Simulation summary

AsTe<sub>3</sub> (R-3m, No. 166) by r2SCAN+rVV10 → n(As 4s) per atom summed over filled states 1.9, As 4s-band center vs. E<sub>F</sub> (occupied states) -10.78 eV, n(As 4p) per atom summed over filled states 3.3, As 4p-band center vs. E<sub>F</sub> (occupied states) -3.57 eV, n(Te 5s) per atom summed over filled states 1.9, Te 5s-band center vs. E<sub>F</sub> (occupied states) -11.60 eV
Zn2Te3O8 (C2/c) by HSE06 → calculated minimum direct energy gap 4.83 eV, calculated E<sub>gap</sub> with SO coupling 4.80 eV, ρ 5.41 g/cm3, energy relative to the most stable decomposition products -11 meV/atom [measured: band gap 3.75 eV (single crystal, optical absorption)]
Mg<sub>4</sub>SrSi<sub>2</sub> (P4<sub>2</sub>/mnm, No. 136) by r2SCAN → plasma energy 2.92 eV, root mean square (RMS) electron velocity on the Fermi surface 4.65 ×10⁵ m/s, ρ<sub>0</sub> × λ 29.2 ×10⁻¹⁶ Ω m², lowest Drude plasma frequency 2.60 eV, maximum plasma frequency 3.07 eV, best-axis ρλ 28.1 ×10⁻¹⁶ Ω m²
CrNiLu<sub>2</sub>O<sub>6</sub> (P2<sub>1</sub>/c, No. 14), couplings: orders-hse06, transition: Curie, tesla: 5 by classical Monte Carlo in a field (on HSE06's couplings and r2SCAN+U's moments) → maximum magnetic entropy change for a field change of 5 T 0.6 J/(kg K), peak volumetric MCE entropy change (ΔB = 5 T) 5 mJ/(cm³ K)
In<sub>5</sub>As<sub>3</sub>S<sub>3</sub> (Pmm2, No. 25) by WC (remark: doubtful: it includes the strain energy of another functional's geometry) → enthalpy of formation -0.35 eV per atom
wolframite-type MoMnO<sub>4</sub> by Boltzmann equation in the hybrid HSE06 (remark: without scattering by spins) → ratio of κ<sub>L</sub> along the most conductive direction to that along the least conductive at 300 K (Boltzmann transport, HSE06) 3.06, smallest eigenvalue of κ<sub>lat</sub> (HSE06, phonon BTE, T = 300 K) 1.56 W/(m·K), orientation-averaged phonon thermal conductivity at 300 K calculated with the HSE06 hybrid functional 3.1 W/(m·K)
Hf3SiO8 (P-43m), holes by HSE06 with spin–orbit coupling (remark: The holes are so heavy that they may hop rather than move in bands, which the calculation assumes) → highest power factor normalised by the relaxation time at 300 K 35 ×10¹⁰ W/(m K² s), highest power factor normalised by the relaxation time at 600 K 44 ×10¹⁰ W/(m K² s), highest power factor normalised by the relaxation time at 900 K 46 ×10¹⁰ W/(m K² s)
Co<sub>2</sub>Y<sub>2</sub>Ge<sub>3</sub> (Cmcm, No. 63) by r2SCAN → average net Bader charge per Y atom 1.62 e, average net Bader charge per Co atom -0.21 e, average net Bader charge per Ge atom -0.94 e
AlZn<sub>4</sub>Mg<sub>2</sub>Ba (R-3m, No. 166) by r2SCAN → atomic volume 21.9 Å3/atom
YCaON (P4/mmm, No. 123) by HSE06 → calculated energy gap 1.75 eV
BeO(10-10) covered by Ni<sub>3</sub>B(010) by r2SCAN+rVV10 → shortest nearest-neighbour distance across the interface 1.93 Å, interface dipole potential 0.600 eV
AlZn<sub>3</sub>Sc<sub>6</sub> (P2<sub>1</sub>/m, No. 11) by r2SCAN → electronic DOS at the Fermi energy 0.74 per eV per atom
LiSr2GeH (P2_1/m) by r2SCAN → calculated minimum direct energy gap 0.90 eV
MnTe(10-10) covered by NaScO<sub>2</sub>(10-14) by r2SCAN+rVV10 → W<sub>sep</sub> 0.26 J m-2, shortest nearest-neighbour distance across the interface 3.37 Å, interface dipole potential -0.02 eV
MgPt2Zn2 (P4/mbm) by r2SCAN → average Bader volume per Mg atom 6.2 Å³, average Bader volume per Pt atom 23.7 Å³, average Bader volume per Zn atom 11.4 Å³
FeCo5Ga4 (P4/mmm), -0.8% biaxial strain in the (100) plane by r2SCAN → magnetic moment per atom 0.62 μB per atom
Y<sub>4</sub>N<sub>2</sub>Te<sub>2</sub>S (C2/m, No. 12) by r2SCAN shifted to the HSE06 gap → calculated E<sub>onset</sub> − E<sub>g</sub> 0.23 eV, photon energy hν at the 10 per micron onset of direct absorption 3.17 eV, direct absorption coefficient at 589 nm 2.4 per μm, ideal solar conversion efficiency of a 0.5 micron thick PV cell without phonon-assisted absorption 21.2 %
C<sub>11</sub>H<sub>15</sub>BF<sub>2</sub> (P-1, No. 2) by r2SCAN+rVV10 → elastic constant C<sub>45</sub> -2.0 GPa, elastic constant C<sub>46</sub> -4.3 GPa, elastic constant C<sub>56</sub> -1.6 GPa
TiCu2Ga (P4/mmm) by PBEsol → density of states within about 0.2 eV of the Fermi energy 0.978 states/eV per atom, Fermi-surface average of v<sub>F</sub> 3.204 10⁵ m/s, VRH shear modulus G 48.12 GPa, Young's modulus (Voigt–Reuss–Hill average) 129.6 GPa, orientationally averaged unscreened plasma frequency 5.043 eV, Drude ħω_p (ab-plane component) 4.412 eV
CrO (110) surface (Cccm, No. 66), outermost layer a half-occupied layer of Cr, subsurface CrO<sub>2</sub>, from the bulk band edges by HSE06 → surface electron affinity χ 1.80 eV
SnYCsBr<sub>6</sub> (P312, No. 149) by r2SCAN+rVV10 → formation energy relative to the convex hull 49 meV/atom, energy of cohesion 3.62 eV per atom, ρ 3.69 g/cm3, SOC-corrected formation energy -1.669 eV per atom
IrV<sub>3</sub>Zr<sub>2</sub> (R-3m, No. 166) by r2SCAN → Fermi-level density of states g(E<sub>F</sub>) in the presence of SOC 0.45 per eV per atom, SOC-corrected cohesive energy 5.72 eV per atom
UTe2Br6 (P-1) by r2SCAN+rVV10 → n(U 6d) per atom summed over filled states 2.5, n(U 5f) per atom summed over filled states 2.8, centroid of the occupied U 5f PDOS (E<sub>VBM</sub> = 0) -0.85 eV, n(Te 5s) per atom summed over filled states 1.9, centroid of the occupied Te 5s PDOS (E<sub>VBM</sub> = 0) -10.73 eV, n(Te 5p) per atom summed over filled states 3.7
Al<sub>5</sub>Ge (101) surface (Cmmm, No. 65) by r2SCAN → work function Φ 4.18 eV
zinc-blende GaSb (F-43m), Te on Sb's site next to Te on Sb's site by HSE06 (remark: shallow levels aren't counted) → lowest-energy charge state throughout the bandgap 2 e
Sc6TaO12 (R-3) by r2SCAN → phonon contribution to the Helmholtz free energy (T = 50 K) 64 meV/atom, phonon contribution to the Helmholtz free energy (T = 100 K) 62 meV/atom, phonon contribution to the Helmholtz free energy (T = 200 K) 54 meV/atom, phonon contribution to the Helmholtz free energy (T = 298 K) 38 meV/atom, phonon contribution to the Helmholtz free energy (T = 600 K) -47 meV/atom, phonon contribution to the Helmholtz free energy (T = 1000 K) -216 meV/atom
Tm3Ir3Ga8 (Immm) by r2SCAN (remark: metallic, and in good metals electrons carry most of the heat) → B/G ratio 1.95, longitudinal wave velocity 4.16 km/s, shear wave velocity 2.29 km/s, Debye sound velocity v<sub>D</sub> 2.56 km/s, Debye temperature θ<sub>D</sub> 293 K, minimum lattice thermal conductivity 0.72 W/(m·K)
InAsF<sub>6</sub> (R-3, No. 148) by r2SCAN → effective mass of electrons in the (001) plane 0.74 m0, m<sub>e</sub>* along c 1.2 m0
Cu<sub>4</sub>HfSc<sub>2</sub>Si<sub>4</sub> (Immm, No. 71) by r2SCAN → average interband ε₂ between 800 and 2500 nm 24
RbMgIrCl6 (P312) by DD-r2SCANH → calculated lowest direct band-gap energy E<sub>dir</sub> 5.705 eV, median optical transition energy 12.75 eV
Al<sub>5</sub>Co<sub>2</sub> (P6<sub>3</sub>/mmc, No. 194) by r2SCAN → n(Co 3d) per atom summed over filled states 8.1, Co 3d-band center vs. E<sub>F</sub> (occupied states) -1.92 eV, n(Al 3p) per atom summed over filled states 2.2, Al 3p-band center vs. E<sub>F</sub> (occupied states) -4.32 eV
RhY<sub>2</sub>Si<sub>3</sub> (P6<sub>3</sub>/mmc, No. 194) by optB88-vdW (remark: doubtful: it includes the strain energy of another functional's geometry) → enthalpy of formation -0.92 eV per atom